DFT results

Sb3AsTe3 [P21/m]
functional: r2SCAN+rVV10
net magnetic moment: 0.0 μB per atom

europium iridium germanide (EuIrGe3) [I4mm]
functional: r2SCANh
remark: in its own antiferromagnetic order
net magnetic moment: 0.0 μB per atom
lab value: saturation moment per atom 1.4 μB (single crystal, in a saturating field, high-field magnetization)

TiPo2O6 [Aea2]
functional: HSE06
net magnetic moment: 0.0 μB per atom

calcium copper oxide (Ca2Cu3O5) [Immm]
functional: r2SCAN+U
net magnetic moment: 0.0 μB per atom

intermetallic NbMnCo [Imma]
functional: r2SCAN
net magnetic moment: 0.0 μB per atom

chromium zirconium sulfide (Cr2ZrS4) [C2/m], collinear AFM, moments changing sign from one (100) plane to the next
functional: HSE06
net magnetic moment: 0.0 μB per atom

intermetallic ScMoFe [Imma]
functional: r2SCAN
net magnetic moment: 0.0 μB per atom

silver zinc vanadium fluoride (Ag11ZnV12F72) [C2/m]
functional: r2SCAN
remark: the magnetic order is undecided
net magnetic moment: 0.0 μB per atom